Computed values

YFe4Ge2 (space group P42/mnm), (100) surface, 10.7 Å film | r2SCAN meta-GGA | magnetization M 1.2 Bohr magnetons per atom
B-Nb2O5 | r2SCAN meta-GGA | hole eff. mass (b direction) 1.9 mₑ | hole band mass in a direction inclined at 3° to [001] 4.5 mₑ | valence-band hole effective mass at an angle of 3° to the reciprocal axis a* 8.0 mₑ
RhPdPtSn (space group F-43m, no. 216) | r2SCAN meta-GGA | 4d-projected local density of states at the Fermi level per eV per rhodium atom 0.58 | 4d-projected local density of states at the Fermi level per eV per palladium atom 0.29 | 5d-projected local density of states at the Fermi level per eV per platinum atom 0.21 | 5s-projected local density of states at the Fermi level per eV per tin atom 0.015 | 5p-projected local density of states at the Fermi level per eV per tin atom 0.20
Sc3MgAg (space group Cmcm, no. 63) | r2SCAN meta-GGA | average Bader charge of Mg 0.01 e | average Bader charge of Ag -2.72 e
HgBeSe2 (space group I-42d, no. 122), Se_Hg defect | HSE06 hybrid DFT (remark: further charges may be stable) | ε(2+/+) − E_v 0.05 eV | E_c − ε(2+/+) 1.81 eV | ε(+/0) − E_v 0.40 eV | E_c − ε(+/0) 1.46 eV | ε(0/2-) − E_v 1.62 eV | E_c − ε(0/2-) 0.24 eV
RbAu3Si (space group R3m, no. 160), (11-20) biaxial strain, ε_∥ = +1.5%, ε_⊥ = 0 | optB88-vdW (remark: doubtful: the gap is so narrow that the bands may be crossed or inverted) | computed smallest valence-to-conduction band gap at the same k-point 0.224 eV
C14H24F4N4Ti (space group P-1, no. 2) | r²SCAN+rVV10 | DOS effective mass m_d* of the conduction band 22 mₑ | effective conduction band density of states (300 K) 2.6e+21 cm⁻³ | energy of the next conduction band above the lowest one 0.05 eV | hole eff. mass 7.2 mₑ | density-of-states mass m_d* for holes 10 mₑ | effective DOS N_v (T = 300 K) 7.9e+20 cm⁻³
NdPt2(110) [Fd-3m] grown on YScO3(100) [Pnma] | r²SCAN+rVV10 | shortest distance across the interface 2.08 angstrom | interface dipole potential step ΔV 0.169 eV
A15 Nb3In, (110) in-plane biaxial strain of +0.5% | r²SCAN+SOC | computed energy gap 0.0 eV; vs expt.: unstrained Nb3In (Pm-3n): band gap 0 eV (a metal, no gap)
KNb3O6(SeO3)2 (space group R32, no. 155) | r²SCANh | formation energy -2.2 eV/atom
TaSe2 (space group R-3m, no. 166) | rVV10 | formation energy -0.7 eV/atom
Sc2ZrN3 (space group P-3m1) | PET-MAD-S 1.6 (machine-learned potential) | modulus of rigidity (Hill average) 162.8 GPa | Hill-averaged Young's modulus 387.7 GPa | elastic tensor component C11 421.4 GPa | elastic tensor component C12 98.88 GPa | elastic tensor component C13 105.5 GPa | elastic tensor component C33 420.3 GPa
robinsonite (Pb4Sb6S13) | r²SCAN+rVV10 | formation energy -0.4 eV/atom
ScPd2Pt5 (space group I4/mmm, no. 139) | r2SCAN meta-GGA | C11 290 GPa | C12 191 GPa | C13 176 GPa | C33 294 GPa | C44 91.8 GPa | C66 103 GPa
C2H6MnO6 (space group P21/c, no. 14) | r²SCAN+U+rVV10 | electron effective mass at 4° from the normal to the ab plane 3.8 mₑ | b-axis electron effective mass 7.1 mₑ | m_e* at 4° from a 32 mₑ
C8H8N4S (space group P-1, no. 2) | r²SCAN+rVV10 | principal EFG component V_zz at the S site 21.7 ×10²¹ V/m² | S-site field-gradient asymmetry parameter 0.43 | absolute value of eQV_zz/h at the sulfur nucleus 36.4 MHz | max. NQR freq. (S) 18.7 MHz